According to r2SCAN+U, the rubidium plutonium fluoride Rb₃PuF₆ (P2₁/c) has a ΔHf of -3.4 eV/atom.
According to PBEsol, the calcium lanthanum nickel nitride CaLaNiN₂ (I4mm) has a ΔHf of -0.9 eV/atom.
According to optPBE-vdW, La₄PSe₃ (I4/mmm) (remark: doubtful: it includes the strain energy of another functional's geometry) has a ΔHf of -2.0 eV/atom.
At the PET-OMat-S (machine-learned potential) level, CaZnSSe (Pmm2) shows a ΔHf of -1.2 eV/atom.
At the r2SCAN level, silica (Pm) shows a ΔHf of -3.0 eV/atom. As measured, SiO2 (α-tridymite) has a formation enthalpy of -909.06 kJ/mol, or -3.1406 eV/atom (298 K).
According to PBEsol, the barium magnesium antimonide BaMg₂Sb₂ (I4/mmm) has a ΔHf of -0.8 eV/atom.
According to r2SCAN, the chromium manganese gallium carbide Cr₄Mn₂Ga₃C₃ (C2/c) has a ΔHf of -0.1 eV/atom.
According to PBEsol+D3, intermetallic BaZnGa₂Al (I4̄m2) (remark: doubtful: it includes the strain energy of another functional's geometry) has a ΔHf of -0.4 eV/atom.
At the LDA level, ZrSiO4 (R-3m) shows a ΔHf of -3.0 eV/atom. In the lab, ZrSiO4 (I41/amd) shows a formation enthalpy of -2024 kJ/mol (298 K, NIST-JANAF thermochemical tables).
According to BLYP, neodymium vanadate (I4₁/amd) has a ΔHf of -3.2 eV/atom.
At the AM05 level, PtAgRu6 (P2/m) (remark: doubtful: it includes the strain energy of another functional's geometry) shows a ΔHf of 0.2 eV/atom.
At the r2SCAN level, InAl₃N₃As (P3m1) shows a ΔHf of -0.7 eV/atom.
According to r2SCAN, Zr4RhGa (I422) has a ΔHf of -0.5 eV/atom.
At the r2SCAN+rVV10 level, the rubidium potassium silver bromide RbK₂AgBr₄ (Cmcm) shows a ΔHf of -1.6 eV/atom.
At the r2SCAN level, intermetallic Ba₂SrCu₃In₉ (Fmm2) shows a ΔHf of -0.4 eV/atom.
At the HSE06 level, the strontium iridium oxide SrIr₃O₆ (C2/m) shows a ΔHf of -1.1 eV/atom.
According to r2SCAN, the bismuth tungsten oxide Bi₁₄WO₂₄ (P1) has a ΔHf of -1.4 eV/atom.
According to r2SCAN+rVV10, the francium silver bromide Fr₂AgBr₅ (I4mm) has a ΔHf of -1.1 eV/atom.
At the LDA level, ordered Mg₀.₂₅Zn₀.₇₅S (Amm2) (remark: doubtful: it includes the strain energy of another functional's geometry) shows a ΔHf of -1.0 eV/atom.
At the r2SCAN level, BaSrCd2F8 (I-4) shows a ΔHf of -3.3 eV/atom.
According to vdW-DF-cx, Ir2S3 (Pbcn) has a ΔHf of -0.4 eV/atom. In experiments on it, the formation enthalpy is -56 kcal/mol (298 K).
According to vdW-DF-cx, HfTa4C4 (I4/m) (remark: doubtful: it includes the strain energy of another functional's geometry) has a ΔHf of -0.8 eV/atom.
According to r2SCAN+U, yttrium nickelate (R3̄c) has a ΔHf of -2.5 eV/atom.
According to PET-OMat-S (machine-learned potential), MnRhPdGa (F-43m) has a ΔHf of -0.5 eV/atom.